crystal & space group & system & theory & remark & result & measured \\
\hline
Pd8Cu2Si & C2/m, monoclinic & - & r2SCAN & - & interband imaginary permittivity ε″ at 3 eV 11; interband imaginary permittivity ε″ at 5 eV 5.4 & - \\
film of P-6m2 NbN(10-11) on Pm-3m Ca3BiN(110) & - & - & r²SCAN+rVV10 & this method failed a lab check: work of separation & work per unit area to separate the interface into two free surfaces 1.93 J/m^2 & - \\
VO2 & Fm-3m, cubic & cell parameters taken from CrO2 & PBEsol & - & lowest optical-branch frequency at the BZ center (negative for an imaginary mode) 98.72 cm^-1 & - \\
rock-salt RbI & Fm-3m & - & optB88-vdW & - & modulus of elasticity in shear (isotropic) 5.76 GPa; tensile modulus (isotropic) 15.0 GPa; effective isotropic Poisson ratio 0.301; elastic tensor component C11 32.9 GPa; elastic tensor component C12 2.3 GPa; elastic tensor component C13 2.3 GPa & shear modulus 5 GPa, Young's modulus 13.04 GPa (NaCl structure, polycrystal, 298 K, Voigt-Reuss-Hill average of single-crystal constants, from single-crystal elastic constants), Poisson's ratio 0.303 (rock salt, 298 K, Hill average of measured single-crystal constants, ultrasonic pulse), C11 25.5 GPa (single crystal, 300 K), C12 3.82 GPa (cubic, single crystal, 300 K) \\
MnBr2 & R-3m, rhombohedral & - & HSE06 & - & ε_inf 3.65; refractive index (RI) 1.91; birefringence magnitude 0.154; normal-incidence reflectivity from ε_∞ 0.098; electronic polarizability 9.05 Å³ per formula unit & - \\
Hf3Pd4In2 & P-3m1, trigonal & - & r2SCAN & - & absorption cross section per particle volume (C_abs/V) for a small sphere immersed in water, 400 to 700 nm 17 μm²/μm³; absorption cross section per particle volume (C_abs/V) for a small sphere immersed in water, 700 to 1350 nm 5.4 μm²/μm³ & - \\
Cu2CdSnSe3S & Cm & holes & r²SCAN+SOC & The undoped crystal's own electrons and holes change the coefficient by 10 μV/K or more up to 10¹⁹ per cm³ at 300 K, up to 10²⁰ at 600 K and up to 10²⁰ at 900 K, and the second set's often at heavier doping and lower temperature too. Those values, of which some even have their sign reversed, hang on the gap, and on giving electrons and holes the same relaxation time. r2SCAN usually makes a gap too narrow. HSE06 gives these bands a gap of 0.71 eV & S (300 K, doping 1e+18 cm⁻³) -49 μV/K; S (300 K, doping 1e+19 cm⁻³) 274 μV/K; S (300 K, doping 1e+20 cm⁻³) 186 μV/K; S (300 K, doping 1e+21 cm⁻³) 67 μV/K & - \\
cubic Y2O3 & Ia-3 & - & HSE06 & - & volume per atom 15 A^3/atom & volume 14.87 Å³/atom (diffraction) \\
BaSiTe3 & P-1, triclinic & (001) surface plane, t_film = 7.9 Å & HSE06 & - & calculated energy gap 2.0 eV & - \\
Ti4Ni4In2SbAs & I-4, tetragonal & - & r2SCAN & - & volume per atom 17 A^3/atom & - \\
Ca3TeO6 & P2_1/c, monoclinic & temp. 600 K & r2SCAN & - & lattice thermal conductivity κ_L 1.9 W/(m·K); isotopically pure κ_ph 1.9 W/(m·K); κ_lat (grain size 100 nm) 1.7 W/(m·K); lattice thermal diffusivity 0.64 mm²/s; C_V/V 2.97 MJ/(m³ K); anharmonic phonon linewidth as a percentage of phonon frequency (weighted by heat capacity) 6.7 & - \\
SrZnAl3 & Cmcm, orthorhombic & - & r2SCAN & - & reflectivity at 450 nm 60 %; reflectivity at 550 nm 56 %; reflectivity at 633 nm 58 %; reflectivity at 650 nm 58 % & - \\
TiTaNbMo & Imm2 & - & r2SCAN & - & bare plasma frequency ω_pl 5.33 eV; Fermi-surface rms average of v_F 4.25 ×10⁵ m/s; resistivity–mean free path product (ρλ) 7.80 ×10⁻¹⁶ Ω m²; ω_p,min 4.15 eV; maximum plasma frequency 6.57 eV; figure of merit ρλ along the optimal transport axis 5.00 ×10⁻¹⁶ Ω m² & - \\
Ba3Sb2O & Pbam & O vacancy, in the growth that favours it most & r²SCAN+rVV10 with HSE06 band edges & further charges may be stable & E_f(q = +2, E_F = E_VBM) -0.25 eV & - \\
CsRb2GaOS2 & P2_1/c, monoclinic & (110) surface plane & r2SCAN & - & γ_surf 0.3 J/m^2 & - \\
FeNi5Rh4 & C2/m, monoclinic & - & r2SCAN & - & principal EFG component V_zz at the Fe site 2.95 ×10²¹ V/m²; asymmetry parameter of the electric field gradient at Fe 0.72 & - \\
Zr5Ru6Al & C2/m, monoclinic & Hf_Zr center (site 3 of 3), substituted fraction x = 1/10 & r²SCAN+SOC & - & near-Fermi-level density of states (DOS, window half-width ≈ 0.4 eV) 0.258 states/eV per atom & - \\
C6H6Cl3N3O2 & P2_1/c, monoclinic & - & r²SCAN+rVV10 & - & C 2p PDOS per atom integrated over occupied states 2.4; centroid of the occupied C 2p PDOS (E_VBM = 0) -5.60 eV; H 1s PDOS per atom integrated over occupied states 0.6; centroid of the occupied H 1s PDOS (E_VBM = 0) -6.70 eV; O 2p PDOS per atom integrated over occupied states 4.7; centroid of the occupied O 2p PDOS (E_VBM = 0) -2.74 eV & - \\
SrPdGaSi2 & I-4m2, tetragonal & - & r2SCAN & - & stiffness coefficient c11 143 GPa; stiffness coefficient c12 57.3 GPa; stiffness coefficient c13 60.6 GPa; stiffness coefficient c33 174 GPa; stiffness coefficient c66 35.7 GPa & - \\
LuNi2Be3 & P6/mmm & - & r2SCAN & - & ρλ figure of merit along the worst transport axis 11.4 ×10⁻¹⁶ Ω m² & - \\
CsAuTe & Pmma, orthorhombic & - & r²SCAN+rVV10 & without LO-TO splitting & highest optical phonon frequency at Γ 199 cm^-1 & - \\
PdSn(BO3)2 & P-1 & - & r2SCAN & - & energy above hull (E_hull) 86 meV atom⁻¹; energy of cohesion 5.55 eV atom⁻¹; density 5.41 g/cm^3; formation energy E_f calculated with spin–orbit coupling (SOC) -1.869 eV atom⁻¹ & - \\
EuMnSbF & P4/nmm & - & r2SCAN & - & net magnetization 0.0 μ_B/atom & - \\
P4/mmm SrNb4O6(001) on R-3m KPrTe2(10-14) & - & - & r²SCAN+rVV10 & - & closest atomic contact across the interface 2.64 angstrom; interfacial dipole energy -0.905 eV & - \\
Ba2ZnP2 & Cmc2_1, orthorhombic & - & HSE06 & - & calculated energy gap 0.7 eV & - \\
Ti3Ir4Zn & Pmma & 193Ir Mössbauer spectrum & r2SCAN & - & average Mössbauer isomer shift (IS) referenced to iridium metal 0.80 mm/s & - \\
CsRb2SbF6 & R3, rhombohedral & - & mBEEF & - & heat of formation -2.8 eV atom⁻¹ & - \\
La2YRh4Ge3 & P-4m2, tetragonal & - & r2SCAN & - & stiffness coefficient c11 179 GPa; stiffness coefficient c12 96.0 GPa; stiffness coefficient c13 95.7 GPa; stiffness coefficient c33 166 GPa; stiffness coefficient c44 23.6 GPa; stiffness coefficient c66 68.3 GPa & - \\
Ba4ScRu3O12 & R-3m & - & r2SCAN & - & stiffness coefficient c11 205 GPa; stiffness coefficient c12 85.8 GPa; stiffness coefficient c13 76.0 GPa; stiffness coefficient c33 236 GPa; stiffness coefficient c44 30.0 GPa; stiffness coefficient c14 -1.7 GPa & - \\
half-Heusler HoPdBi & - & - & HSE06 & 4f levels left out & calculated minimum direct energy gap 0.14 eV & - \\
YCo4B4 & P4_2/nmc, tetragonal & (101) surface plane, a half-occupied layer of Y2B2 termination above Co & r2SCAN & - & local magnetic moment of the topmost Co atoms 0.42 μB & - \\
Cr3Ir & Pm-3n, cubic & Pb_Ir center, substituted fraction x = 1/8 & rev-vdW-DF2 & - & near-Fermi-level density of states (DOS, window half-width ≈ 0.4 eV) 1.318 states/eV per atom & - \\